{"formula": "rhombohedral CoMnSb", "sg": "R-3m", "xc": "DFT (r2SCAN)", "density [g/cm^3]": 7.93, "cohesive energy [eV per atom]": 3.66, "density of states at the Fermi level [per eV per atom]": 0.451}
{"formula": "InBN2", "sg": "P-4m2", "xc": "DFT (PBEsol)", "hole conductivity effective mass (directional harmonic mean) [mₑ]": 0.294, "Hill shear modulus [GPa]": 114.5, "VRH-averaged elastic modulus E [GPa]": 292.6, "elastic tensor component C11 [GPa]": 400.0, "elastic tensor component C12 [GPa]": 73.29}
{"formula": "ZrPtSi", "sg": "P42/mmc", "lab value": "ZrPtSi (Pnma): volume = 16.17 Å³/atom (295 K, diffraction)", "xc": "DFT (PBEsol)", "average volume per atom [Å³ per atom]": 19.1}
{"formula": "hexagonal ZnKAs", "sg": "P63/mmc", "case": "start: r²SCAN", "xc": "GW (G0W0@r2SCAN)", "theoretical band-gap energy [eV]": 1.49}
{"formula": "tetragonal CuLaSb2", "sg": "P4/nmm", "xc": "DFT (r2SCAN)", "ω_log (r2SCAN) [meV]": 8.3, "r2SCAN London penetration depth λL in the clean limit [nm]": 52, "intrinsic coherence length ξ0 from r²SCAN [nm]": 547, "r2SCAN superconducting gap anisotropy on the Fermi surface [%]": 141, "r2SCAN-calculated λ × mean-squared phonon energy [meV²]": 70}
{"formula": "tetragonal Fe2BaAs2", "sg": "I4/mmm", "lab value": "ordered moment = 0.87 μB (for Fe)", "xc": "DFT (r2SCAN)", "maximum magnetic moment on an individual atom [μ_B]": 2.91, "magnetization [T]": 0.00, "abs((N_↑ − N_↓)/(N_↑ + N_↓)) at EF [%]": 0.0, "magnetic energy difference ΔE = E_other − EFM (lowest-energy other order) [meV per magnetic atom]": -279}
{"formula": "monoclinic BiAgO2", "sg": "C2/c", "xc": "DFT (r2SCAN)", "theoretical direct band gap [eV]": 1.88}
{"formula": "rhombohedral Ca2SbF4", "sg": "R-3m", "xc": "DFT (r2SCAN)", "density [g/cm^3]": 3.85, "energy relative to the most stable decomposition products [meV/atom]": 68, "cohesive energy [eV per atom]": 5.03}
{"formula": "cubic Hg3Te2Cl2", "sg": "I213", "lab value": "density = 7.12 g/cm³ (powder)", "xc": "r2SCAN+rVV10", "density [g/cm^3]": 7.63, "energy relative to the most stable decomposition products [meV/atom]": -59, "cohesive energy [eV per atom]": 1.96}
{"formula": "tetragonal GaInAg2", "sg": "P4/mmm", "case": "lattice parameters set to Ag2InSn values", "xc": "PBE+SOC", "electronic DOS in a window of about ±0.2 eV centered on the Fermi energy [states/eV per atom]": 0.364, "Fermi velocity averaged over the Fermi surface [10⁵ m/s]": 11.05}
{"formula": "Pb2ZrTiO6", "sg": "I4mm", "xc": "r2SCAN+rVV10", "density [g/cm^3]": 8.06, "energy relative to the most stable decomposition products [meV/atom]": 26, "cohesive energy [eV per atom]": 6.09}
{"formula": "MgPd4Ga3", "sg": "Im-3m", "xc": "DFT (r2SCAN)", "density [g/cm^3]": 9.33, "energy relative to the most stable decomposition products [meV/atom]": 32, "cohesive energy [eV per atom]": 3.98, "density of states at the Fermi level [per eV per atom]": 0.38}
{"formula": "CsSrVO4", "sg": "P21/m", "xc": "DFT (PBE)", "density [g/cm^3]": 3.79, "energy relative to the most stable decomposition products [meV/atom]": -21, "cohesive energy [eV per atom]": 5.50}
{"formula": "hexagonal BiBaLi", "sg": "P63/mmc", "xc": "DFT (LDA)", "E_form [eV per atom]": -0.91}
{"formula": "ArSi2O4", "sg": "F-43m", "xc": "DFT (r2SCAN)", "density [g/cm^3]": 2.57, "energy relative to the most stable decomposition products [meV/atom]": 71, "cohesive energy [eV per atom]": 5.48}
{"formula": "cubic RuCa2H6", "sg": "Fm-3m", "xc": "the RPA on formation and cohesion (on PBE's orbitals)", "compound formation energy from RPA total energies [eV per atom]": -0.62, "cohesive energy E_coh from ACFDT-RPA [eV per atom]": 3.24}